Computed values

compound  symmetry  system  theory  remark  result  lab value
C10H7F3N2O2S  P-1  -  r²SCAN+rVV10 shifted to the HSE06 gap  -  long-wavelength index of refraction 1.82; clamped-ion dielectric permittivity ε(∞) 3.30; index of refraction at 589 nm 1.89; birefringence Δn at long wavelengths 0.503; birefringence Δn at 589 nm 0.614; Abbe coefficient 13  -
ZnGd2O4  C2/m  -  r2SCAN meta-GGA  -  constant-volume specific heat capacity at 298 K 0.325 J g⁻¹ K⁻¹  -
Ba3As2S8  R-3m  -  r²SCAN+rVV10  -  energy above hull (E_hull) 42 meV atom⁻¹; E_coh 4.17 eV per atom; mass density 3.97 g cm⁻³  -
GaInZn3O6  R3m  -  r2SCAN meta-GGA  -  max. longitudinal piezo coefficient e 0.37 C/m²; highest longitudinal piezoelectric charge constant d 2.1 pC/N; highest piezoelectric d constant for shear deformation 3.3 pC/N; hydrostatic charge coefficient dh (absolute value) 0.5 pC/N; longitudinal g_max 21.0 mV m/N; maximum k_t² 0.5 %  -
YCuSnSe3  P21/m  -  HSE06 hybrid DFT  -  theoretical lowest direct bandgap 2.13 eV; theoretical electronic band gap Eg with SOC included 1.81 eV; theoretical SOC-corrected minimum direct gap 2.06 eV  -
cassiterite (tin dioxide)  -  vacancy–nitrogen defect pair (V_{O}–N_{O})  r2SCAN meta-GGA  N_O–v_O(+6) may not be converged; the host may rearrange around N_O–v_O(+6)  metastable trap level Et − Ev (6+/5+) -0.58 eV  -
SnRu2Mg  Fm-3m  -  r2SCAN meta-GGA  -  average spin moment per Ru atom including induced moments 0.25 μB  -
Cu2PdZr  Pmmn  -  r2SCAN meta-GGA  -  ⟨q_Bader⟩(Zr) 1.68 e; ⟨q_Bader⟩(Pd) -0.95 e; ⟨q_Bader⟩(Cu) -0.36 e  -
B2 cesium iodide  -  -  PET-OMATPES (a learned potential that was trained on r²SCAN), at its own relaxed structure and not DFT's  -  formation enthalpy -1.78 eV per atom  formation enthalpy -346.6 kJ/mol (298.15 K, evaluated thermochemical data)
RuZrB4  Cmmm  -  r2SCAN meta-GGA  -  absorptive part of the interband relative permittivity at 3 eV 17; absorptive part of the interband relative permittivity at 5 eV 10  -
In3Pt4Ba2  Cmce  -  r2SCAN meta-GGA  -  ⟨q_Bader⟩(Ba) 1.24 e; ⟨q_Bader⟩(Pt) -1.03 e; ⟨q_Bader⟩(In) 0.55 e  -
bixbyite indium oxide  -  molybdenum–hafnium defect pair (Mo_{In}–Hf_{In})  PBE0  -  complex binding energy for Hf_{In}• + Mo_{In}•• ⇌ (Hf_{In}-Mo_{In})••• (isolated defects minus complex) -0.64 eV; complex binding energy for Hf_{In}• + Mo_{In}• ⇌ (Hf_{In}-Mo_{In})•• (isolated defects minus complex) -0.30 eV  -
GaInCa  C2/m  -  r2SCAN meta-GGA  -  3d-projected local density of states at the Fermi level per eV per calcium atom 0.38; 5s-projected local density of states at the Fermi level per eV per indium atom 0.081; 5p-projected local density of states at the Fermi level per eV per indium atom 0.25; 4s-projected local density of states at the Fermi level per eV per gallium atom 0.072; 4p-projected local density of states at the Fermi level per eV per gallium atom 0.25  -
Eu6TeO12  R-3  -  r2SCAN meta-GGA  -  G-modulus 65.7 GPa; Young's modulus 170 GPa; Poisson coefficient 0.30; mass density 7.48 g cm⁻³; B 139 GPa; A^U 0.06  -
Sm4Mg7Ge6  C2/m  -  r2SCAN meta-GGA  -  5d-projected local density of states at the Fermi level per eV per samarium atom 1.09; 4s-projected local density of states at the Fermi level per eV per germanium atom 0.017; 4p-projected local density of states at the Fermi level per eV per germanium atom 0.20  -
ordered LiTa0.75Nb0.25O3  R3  lithium antisite on the niobium site  r²SCAN with HSE06 band edges  further charges may be stable  no. of unpaired electrons for defect charge +1 1; no. of unpaired electrons for defect charge 0 0.00; no. of unpaired electrons for defect charge -4 0.00  -
hexagonal gadolinium indate (10-10) covered by tetragonal SrGa4 (112)  -  -  r²SCAN+rVV10  this method failed a lab check: work of separation  interfacial work of separation 1.40 J/m²  -
Ti4BBi2  I4/mcm  -  r2SCAN meta-GGA  -  N(EF) with SOC 0.57 per eV per atom  -
Zn5AuAg4  P4/mmm  -  r2SCAN meta-GGA  -  L* 84; CIELAB a* (+ red, − green) 12; CIELAB b* 5; colour coordinate C* (CIELAB) 13  -
GaAs1−xSbx (x = 0.875)/aluminum antimonide interface, (001) orientation, at the in-plane lattice constant of GaSb  -  -  HSE06 with spin–orbit coupling  -  conduction band step from GaAs0.125Sb0.875 to AlSb 0.592 eV; valence band step from AlSb to GaAs0.125Sb0.875 0.426 eV; theoretical Eg(GaAs0.125Sb0.875) 0.438 eV; theoretical Eg(AlSb) 1.456 eV  -
SrYAgSe3  C2/m  -  DFT (PBEsol)  -  formation enthalpy -1.52 eV per atom  -
bismuth selenobromide  P21/m  -  r²SCAN-L  -  theoretical energy gap 1.51 eV  BiSeBr (Pnma): optical gap 1.54 eV (light polarised E perpendicular to c)
VMgCuO4  Cmcm  -  r²SCAN with spin–orbit coupling  The undoped crystal's own electrons and holes change the coefficient by 10 μV/K or more up to 10¹⁸ per cm³ at 900 K, and the second set's often at heavier doping and lower temperature too. Those values hang on the gap, and on giving electrons and holes the same relaxation time. r2SCAN usually makes a gap too narrow. HSE06 gives these bands a gap of 2.62 eV  intrinsic a-axis thermopower at 600 K 468 μV K⁻¹; intrinsic a-axis thermopower at 900 K 408 μV K⁻¹; intrinsic Seebeck coefficient along the b axis at 600 K 1043 μV K⁻¹; intrinsic Seebeck coefficient along the b axis at 900 K 752 μV K⁻¹; intrinsic Seebeck coefficient along the c axis at 600 K 51 μV K⁻¹; intrinsic Seebeck coefficient along the c axis at 900 K -9 μV K⁻¹  -
La3BiN  Pm-3m  -  r²SCAN+rVV10  -  mean La Bader volume 24.5 Å3; mean Bi Bader volume 44.0 Å3; mean N Bader volume 14.6 Å3  -
Sn4S5  C2/m  -  HSE06 hybrid DFT  -  theoretical energy gap 1.09 eV  -
Zn3HgCd3S7  R3m  -  r2SCAN meta-GGA  -  hole effective mass mh* harmonically averaged over directions 0.453 mₑ  -
amorphous Zr36Cu29Y24B11  -  -  r2SCAN meta-GGA  a learned potential made the glass  ρ 6.122 g cm⁻³; mean number of nearest neighbours 11.693; average bond length d_avg 3.022 Å; formation energy E_f -0.075 eV per atom  -
AgSc3CdMg  I4/mmm  (110) in-plane biaxial strain of -1%  DFT (PBEsol)  -  theoretical energy gap 0.00 eV  -
PdIrCe2Ge4  Amm2  -  r2SCAN meta-GGA  -  magnetic moment 0.00 μB per atom  -
tetragonal cadmium diarsenide (110) covered by 3C-Ag (110)  -  -  r²SCAN+rVV10  -  shortest interatomic distance across the interface 2.64 Å; interfacial dipole shift 0.435 eV  -
Al2CaSe4  I422  -  PET-MAD-S 1.6 (machine-learned potential)  -  formation enthalpy -1.38 eV per atom  -
a-Al2O3–LuRu interface  -  -  r²SCAN with HSE06 band edges  a learned potential made the glass; doubtful  φBp 4.813 eV  -